| crystal | symmetry | system | expt. | theory | remark | theoretical bandgap energy [eV] |
|---|---|---|---|---|---|---|
| CCl2F3I | Cmce | - | - | GW (G0W0 from PBEsol) | - | 4.70 |
| magnesium telluride | Fm-3m | +1% strain applied along the [001] axis | unstrained MgTe (phase not stated): band gap 3.5 eV (approximate) | M11 | - | 5.83 |
| DyILi2O6 | R-3 | - | - | r²SCAN | 4f levels left out | 3.69 |
| AgAsIn2S2 | I-4m2 | - | - | GW (G0W0 from r2SCAN) | - | 0.60 |
| Mg2O12Sr4TeW | R-3 | - | - | r2SCAN+rVV10 | - | 3.63 |
| C7H6CdN4S2 | P2_1/c | - | - | HSE06 | - | 3.66 |
| C2N3Sc8(110) slab | C2/m | 16.6 Å thick film | - | r²SCAN | - | 0.00 |
| tungsten diarsenide | Cmc2_1 | - | - | HSE06 | - | 0.00 |
| CsO6TaTe | P312 | - | - | HSE06 | - | 3.85 |
| HO8P2RbZn2 | P-1 | - | - | r²SCAN | - | 4.66 |
| BaSnO3 | P21/c | - | BaSnO3 (perovskite, Pm-3m): band gap 3.2 eV | HSE06 | - | 4.10 |
| MnPbY | P6_3/mmc | - | - | r²SCAN | - | 0.00 |
| NbMnCo4 | F-43m | - | - | r²SCAN | - | 0.00 |
| phi-AgIn2 | I4/mcm | - | band gap 0 eV (C16, a metal, no gap) | r²SCAN | - | 0.00 |
| AmBa2CuO6 | I4/mmm | - | - | HSE06 | - | 1.93 |
| Cu4In2ScTi | P4/mmm | ordered, space group P4/mmm, 100% unlike pairs | - | r²SCAN | - | 0.00 |
| ordered Rb1.5K0.5O | P-4m2 | - | - | LDA | - | 1.57 |
| ordered In0.75Al0.25P0.5Sb0.5 | Amm2 | - | - | HSE06 | - | 0.67 |
| AgAuSn | F-43m | - | - | HSE06 | - | 0.00 |
| ordered W0.5Mo0.5SeS | P-6m2 | - | W0.5Mo0.5SeS (alloy, P63/mmc): optical gap 1.74 eV (nanostructure, UV-Vis absorbance) | evGW0 | - | 1.07 |
| OSSb | I4/mmm | - | - | HSE06 | doubtful | 0.35 |
| LiRbSe3U | Cmcm | - | - | HSE06 | - | 2.52 |
| VO2 | C2/m | - | VO2 (phase not stated): band gap 0.6 eV (insulating phase) | GW (G0W0 from r2SCAN) | - | 0.63 |
| rock-salt scandium(III) nitride | Fm-3m | uniaxial ε_[111] = +4.5%, ε⊥ = 0 | unstrained ScN (Fm-3m): band gap 0.9 eV | PBEsol | - | 0.00 |